Cu2ZnO4 (Fd-3m), compare: mixture
functional: DFT-LDA
LDA equilibrium volume: 9.74 A^3/atom
formation energy in the local density approximation: -0.926 eV per atom
maximum local magnetic moment (LDA): 0.67 μB

B2 ScCu (Pm-3m)
functional: DFT (PBEsol)
volumetric mass density: 5.454 g/cm3
average nearest-neighbor distance: 2.779 Å
unit cell dimension a: 3.209 Å
mean bond length between the Cu site and its 8 nearest neighbours: 2.779 Å
experimental value: a = 3.256 Å (diffraction)

KLiPtS3 (Cmcm)
functional: r2SCAN meta-GGA
net spin moment: 0.00 μB per atom

orthorhombic CaCoV₂O₅ (C222₁)
functional: r2SCAN+U
formation energy per atom: -2.43 eV per atom

iron pyrite (ferrous disulfide), at a pressure of 5 GPa
functional: DFT (PBEsol)
remark: without LO-TO splitting
ω_max(Γ): 458 cm^-1
experimental value: FeS2 (pyrite, cubic, Pa-3) at ambient pressure: highest zone-centre phonon = 430 cm⁻¹ (single crystal, 300 K, micro-Raman)

tetragonal TiNbAl₂ (I4/mmm)
functional: PET-OMat-S (machine-learned potential)
atomic volume: 16.5 A^3/atom

Cs3SbS3 (P213)
functional: r2SCAN+rVV10
formation energy per atom: -1.19 eV per atom

LiLuOS (P4/nmm)
functional: r2SCAN+rVV10
volumetric mass density: 6.40 g/cm3
energy relative to the most stable decomposition products: 85 meV atom⁻¹
cohesive energy (E_coh): 5.68 eV per atom